DFT results

HSE06+D3 run on C₂₆H₈F₄N₄S₂ (P2₁/c) finished: cell volume per atom = 12.0 Å3/atom [expt.: volume 12.05 Å³/atom (298 K, diffraction)]
PET-OMat-S (machine-learned potential) run on Pd₂Co₃In₃ (P-62m) finished: cell volume per atom = 17.0 Å3/atom
r²SCAN run on Fe₄Rh₂Pd₅ (C2/m) finished: cell volume per atom = 14.0 Å3/atom
r²SCAN run on Sr₈Mn₃N₉ (P2₁/c) finished: cell volume per atom = 18.1 Å3/atom [expt.: volume 18.43 Å³/atom (293 K, diffraction)]
r2SCAN+rVV10 run on Al₂SeSCl₂ (Cm) finished: cell volume per atom = 24.9 Å3/atom
r2SCAN+rVV10 run on K₂Li₂ThTe₄ (C2/m) finished: cell volume per atom = 32.6 Å3/atom
r2SCAN+rVV10 run on Sb₃SeS₃ (P-1) finished: cell volume per atom = 27.6 Å3/atom
PET-OMat-S (machine-learned potential) run on Pt₃Co₂ (Cmmm) finished: cell volume per atom = 14.0 Å3/atom